Calculated properties

Formula & Symmetry & System & Method & Remark & Result & lab value \\
\hline
LaCo₂SiC & Cmcm, orthorhombic & - & r²SCAN & - & plasma frequency 1.82 eV; rms Fermi velocity 2.28 ×10⁵ m/s; resistivity times mean free path 37.5 ×10⁻¹⁶ Ω m²; lowest plasma frequency 1.47 eV; highest plasma frequency 2.25 eV; resistivity times mean free path along best axis 27.5 ×10⁻¹⁶ Ω m² & - \\
C14 HfMn2 & P63/mmc & - & r2SCAN+D4 & - & energy of formation -0.19 eV per atom & formation enthalpy = -60.9 kJ/mol, or -0.2104 eV/atom (powder, high-temperature direct synthesis calorimetry) \\
Ti₈Bi₂Te & C2/m, monoclinic & - & r²SCAN & - & net moment 0.17 μB per atom & - \\
Nd₃Cu₃Sb₄ & I-43d, cubic & - & r²SCAN & - & electron density of states mass 0.38 m_e; effective density of conduction states at 300 K 6e+18 per cm³; distance to the next conduction band 0.00 eV; hole mass 0.84 m_e; hole density of states mass 3.7 m_e; effective density of valence states at 300 K 1.8e+20 per cm³ & - \\
CaZn₄ & Cmcm, orthorhombic & - & r²SCAN & - & energy of formation -0.25 eV per atom & - \\
Cd₃Cu & Pmm2, orthorhombic & constrained to the Ag₃Cu lattice & SOGGA & - & density of states within about 0.2 eV of the Fermi level 0.219 states/eV per atom & - \\
La₃In₂Sn & P-3m1, trigonal & - & r²SCAN & - & colour CIELAB (L*) 81; colour CIELAB (a*) 3; colour CIELAB (b*) 3; colour CIELAB (C*) 4 & - \\
BaAu₂Al & Pnma, orthorhombic & - & r²SCAN & - & elastic constant (C44) 12.6 GPa; elastic constant (C55) 31.8 GPa; elastic constant (C66) 22.1 GPa & - \\
Ba₂NiPt₃Sb₄ & P-4m2, tetragonal & - & r²SCAN & - & energy of formation -0.81 eV per atom & - \\
GeBiTe₂Se & C2, monoclinic & (001) biaxial strain, ε = -1% & PET-OMat-S+D3(BJ) (machine-learned potential) & - & volume 30.5 Å³ per atom & - \\
In₀.₅Ga₀.₅As₀.₉₃₇₅Sb₀.₀₆₂₅/Al₀.₆₂₅Ga₀.₃₇₅As₀.₅Sb₀.₅ interface, coherently strained to (001)-oriented InP & - & - & HSE06+SOC & - & electron barrier from the first layer into the second 1.02 eV; hole barrier from the first layer into the second -0.0241 eV; computed first layer's gap 0.562 eV; computed second layer's gap 1.56 eV & - \\
TiAgIn₂ & P4/mmm, tetragonal & - & r²SCAN & - & permittivity at 633 nm (ε1) 8.0; permittivity at 633 nm (ε2) 21 & - \\
Mn₂CoGe & Imm2, orthorhombic & - & r²SCAN & - & largest atomic moment 3.51 μB; magnetisation 0.00 T; size of the spin polarisation at Fermi level 0.00 %; lead of parallel spins over the best other order -44 meV per magnetic atom & Mn2CoGe (F-43m): saturation moment per atom = 0.7475 μB (polycrystal, 5 K, SQUID) \\
MgAs₄(101) (P4₁2₁2) with an Ag₂O₃(010) (Fdd2) overlayer & - & - & r2SCAN+rVV10 with HSE06 band edges & - & valence offset (film less substrate) -1.23 eV; conduction offset (film less substrate) -0.93 eV & - \\
ScMgB₄ & Immm, orthorhombic & - & r²SCAN & - & electrons per atom (filled shells, Sc 3d) 1.8; band centre from the Fermi level (filled shells, Sc 3d) -3.21 eV; electrons per atom (filled shells, B 2p) 2.7; band centre from the Fermi level (filled shells, B 2p) -3.92 eV & - \\
Mo₆BGe₂ & P-31m, trigonal & - & HSE06 & - & bulk modulus 161 GPa & - \\
ReNCl4 & I4 & - & r2SCAN+rVV10 & The polarisation is more than these shifts could carry, so its branch is doubtful & spontaneous polarisation 57.6 μC/cm²; switching barrier upper bound 120 meV/atom; polar well depth upper bound 120 meV/atom; ideal switching field upper bound 38.8 MV/cm; non-polar reference's energy above the crystal 120 meV/atom & - \\
FePd₅Zn₄ & P4/mmm, tetragonal & - & r2SCAN+SOC & - & magnetic anisotropy constant -0.46 MJ/m³; magnetic anisotropy energy -0.40 meV per magnetic atom; spin magnetisation 0.31 T & - \\
Pd₃AgAu₂ & Cmmm, orthorhombic & - & r²SCAN & - & interband ε2 (3 eV) 11; interband ε2 (5 eV) 4.9 & - \\
Cu₃TiTe₃Se & R3m, rhombohedral & - & r2SCAN+rVV10 & - & nearest neighbours (Cu–Se) 2.42 Å; nearest neighbours (Ti–Se) 2.42 Å; nearest neighbours (Cu–Te) 2.57 Å & - \\
TaZr2Ge6 & C222 & - & PBEsol & - & energy of formation -0.53 eV per atom & - \\
Li₂SnSe₃ & Cc, monoclinic & p-type conduction & HSE06+SOC & - & Seebeck coefficient at 300 K (doping 1e+18 per cm³) 494 μV/K; Seebeck coefficient at 300 K (doping 1e+19 per cm³) 300 μV/K; Seebeck coefficient at 300 K (doping 1e+20 per cm³) 132 μV/K; Seebeck coefficient at 300 K (doping 1e+21 per cm³) 53 μV/K & - \\
K₈TiP₄ & Fd-3m, cubic & - & r2SCAN+rVV10 & - & field gradient Vzz (Ti) 0.00 ×10²¹ V/m²; field gradient Vzz (P) 0.52 ×10²¹ V/m²; field gradient's asymmetry (P) 0.00 & - \\
Rb₂PbU₃S₈ & R3m, rhombohedral & - & r2SCAN+rVV10 shifted to the HSE06 gap & - & computed onset above band gap 0.14 eV; onset of direct absorption at 10 per μm 2.34 eV; direct absorption at 589 nm 0.00 per μm; efficiency of an ideal solar cell 0.5 μm thick by direct absorption 15.6 % & - \\
Zr₃NiRuRhIn₃ & P-6, hexagonal & - & r²SCAN & - & energy of formation -0.55 eV per atom & - \\
SrMgAu₂Ga₂ & P-3m1, trigonal & (10-10) surface plane, film thickness 7.7 Å & r²SCAN & - & work function 3.41 eV & - \\
BaCuZn₂ & Cmcm, orthorhombic & (010) surface plane & the study of adsorption in HSE06 (starting from r2SCAN's structures) & - & adsorption energy of H by HSE06 -0.477 eV & - \\
Ca2La2Zn & Cmcm & - & r²SCAN & - & mean distance from La to its 12 nearest neighbours 3.712 Å & - \\
AgGaGeSe₄ & I-4, tetragonal & - & r2SCAN and r2SCAN+rVV10 & signs depend on the cell's orientation & Pockels coefficient (r41) 5.56 pm/V; Pockels coefficient (r63) 3.79 pm/V; Pockels coefficient (r51) -0.56 pm/V; Pockels coefficient (r13) -0.13 pm/V & - \\
Zr₂Ni₉Ga & P4/mmm, tetragonal & - & r²SCAN & - & magnetisation 0.037 T; spin polarisation at Fermi level -74 % & - \\
SrPuO₅ & C2/c, monoclinic & - & r2SCAN shifted to the HSE06 gap & - & refractive index at long wavelengths 2.12; electronic permittivity 4.51; refractive index at 589 nm 2.31; birefringence at long wavelengths 0.068; birefringence at 589 nm 0.274; onset of direct absorption at 1 per μm 2.48 eV & - \\
Sr₂GdTaO₆ (strontium gadolinium tantalate) & C2/m, monoclinic & - & r²SCAN & - & field gradient Vzz (Sr) -5.42 ×10²¹ V/m²; field gradient's asymmetry (Sr) 0.59; quadrupole coupling size (Sr) 39.9 MHz; highest NQR line (Sr) 6.47 MHz; field gradient Vzz (Gd) -7.36 ×10²¹ V/m²; field gradient's asymmetry (Gd) 0.25 & - \\